{"compound": "LuFe₂Co", "space_group": "No. 166", "method": "r²SCAN", "maximum on-site magnetic moment [μ_B]": 2.70, "net magnetization [T]": 1.18, "absolute value of the spin polarization at EF [%]": 29, "energy by which FM order is favored over the best competing order [meV per magnetic atom]": 103}
{"compound": "PbBr₂", "space_group": "No. 176", "method": "r²SCAN", "volume [Å^3/atom]": 33, "observed": "PbBr2 (Pnma): volume = 30.34 Å³/atom (diffraction)"}